Computed values

compound  space group  case  theory  remark  result  measured
ilmenite-type NaMnCl3  -  -  HSE06  -  HSE06 band gap reduction on ferromagnetic spin alignment 0.10 eV; HSE06 energy gap of the FM spin configuration 5.27 eV  -
B2CS  I-42d  -  r²SCAN  -  density 3.09 g cm⁻³; energy of cohesion 5.96 eV per atom  -
ordered Hf0.25Zr0.5Ti0.25N  I-4m2  -  GGA-PBE  doubtful: it includes the strain energy of another functional's geometry  E_f -1.7 eV per atom  -
AlNbCN  P3m1  -  AM05  -  E_f -0.4 eV per atom  -
ZrVO4  Pmc2_1  -  GGA-PBEsol  -  calculated bandgap 0.0 eV  -
KH3Se2  Cm  -  r²SCAN  -  density 2.36 g cm⁻³; energy above the convex hull of competing phases 44 meV/atom; energy of cohesion 2.53 eV per atom  -
K2Pt  Fm-3m  -  r2SCAN+rVV10  -  net spin moment 0.0 Bohr magnetons per atom  -
Sr2YTaO6  R-3  -  HSE06  -  net spin moment 0.0 Bohr magnetons per atom  -
Ti12O7  P312  -  r²SCAN  -  density 5.19 g cm⁻³; energy above the convex hull of competing phases 32 meV/atom; energy of cohesion 6.13 eV per atom; DOS at E_F 0.42 per eV per atom  -
ZnSc2S4  Fd-3m  -  an optimally tuned hybrid (PBE-based, with a spin-orbit correction)  -  calculated energy difference ΔE_g between the smallest direct and fundamental band gaps using the optimally tuned (OT) hybrid 0.00 eV  -
Ge2Sb2Se5  P-3m1  -  optB86b-vdW  -  density 5.71 g cm⁻³; DOS at E_F 0.127 per eV per atom  -
LiSmSe2  P3m1  temperature: 300, carriers: holes, doping: 19  r²SCAN  -  hole deformation potential Ξ_h 2.5 eV  -
r-BN  -  sheet, 5 layers  LDA  -  cleaving energy 0.2 J/m2  -
KCl  -  -  HSE06  -  calculated bandgap 6.6 eV  band gap = 8.48 eV (NaCl structure)
Au2(SO4)3  I41/a  -  r2SCAN+rVV10  -  volume 21 Å³/atom  -
Cs2AgScCl6  Fm-3m  -  r2SCAN+rVV10 with independent particles and HSE06's gap  -  high-frequency dielectric constant ε_∞ in the independent-particle approximation 3.21; Abbe number 34.3; variation of the optical absorption onset with polarisation 0.00 eV; α(589 nm) 0.00 per μm  -
Bi2SeTe2  -  sheet, two layers, turned 180°, Te over Bi  LDA  -  interlayer binding energy of the bilayer 0.260 J/m2  -
C14 Laves phase NbFe2  P63/mmc  -  r²SCAN  -  density 8.25 g cm⁻³; energy above the convex hull of competing phases 3 meV/atom; energy of cohesion 5.28 eV per atom; DOS at E_F 0.88 per eV per atom  -
Cs3TbS3  C2/m  -  r²SCAN  -  density 3.77 g cm⁻³; energy above the convex hull of competing phases 37 meV/atom  -
BaCa3As2O  I4mm  -  DD-r2SCANH with spin-orbit coupling  -  calculated bandgap 1.8 eV  -
Sr2NiTeO6  I4/m  +1% uniaxial strain along [001]  GGA-PBE  not the ground state  maximum atom-resolved spin moment 1.548 μB; strain energy E_s 0.506 meV/atom; σ (uniaxial, tension positive) 1.227 GPa  -
Fe3O4  P4_1  -  r2SCAN+U  -  density 5.11 g cm⁻³  Fe3O4 (spinel, Fd-3m): density = 5.24 g/cm³ (X-ray density)
L10 NiZn  -  -  GGA-PBEsol  -  ρ_el-ph (T = 300 K, lowest-resistivity direction) 2.43 μΩ cm; electrical resistivity anisotropy ratio (max/min) 2.00; resistivity due to phonon scattering at 77 K, calculated with Ziman's formula 0.56 μΩ cm; temperature coefficient of the phonon-limited resistivity at room temperature 0.362 % per K; electron mean free time in the Drude model at room temperature 32.7 fs; plasma frequency (PBEsol) 6.41 eV  -
CsIO3  R3m  -  HSE06  -  calculated direct gap E_g^dir 4.30 eV  band gap = 4.2 eV (powder)